Task: estimate the optB88-vdW result for Hg2Pb4Se4TeS (space group Cm) (on the lattice of Cd4Hg2Se4TeS).
Answer: theoretical lowest direct bandgap 0.452 eV

Q: What does rVV10 give for C7H7IN2S (space group P-1) (at 2 GPa)?
A: The theoretical lowest direct bandgap is 2.719 eV.

Task: estimate the r²SCAN-L result for TiCsO6Cl (space group P312) (+2.4% biaxial strain in the (0001) plane).
Answer: theoretical lowest direct bandgap 1.138 eV

Task: estimate the GW (G0W0@PBE) result for HgAu2SiS3Se (space group Cm).
Answer: theoretical lowest direct bandgap 0.862 eV

Q: What does HSE give for MgZn2As2 (space group P-3m1)?
A: The theoretical lowest direct bandgap is 1.556 eV and the harmonic average of the effective mass of holes over crystal directions is 0.203 m_0.

Task: estimate the GGA-PBEsol result for RbScSe2 (space group R-3m).
Answer: theoretical lowest direct bandgap 1.955 eV

Experimentally, unstrained WBa2O5 (Pnma) has a band gap of 3.9 eV (powder, UV-vis diffuse reflectance).
Q: What does HSE give for WBa2O5 (space group Pnma) (+1.5% biaxial strain in the (001) plane)?
A: The theoretical lowest direct bandgap is 4.377 eV, the total energy per atom referenced to zero strain is 2.371 meV/atom and the mean in-plane stress (negative in compression) is 1.843 GPa.

Task: estimate the GW (G0W0@r²SCAN) result for CdSeO4 (space group Cmcm).
Answer: theoretical lowest direct bandgap 4.904 eV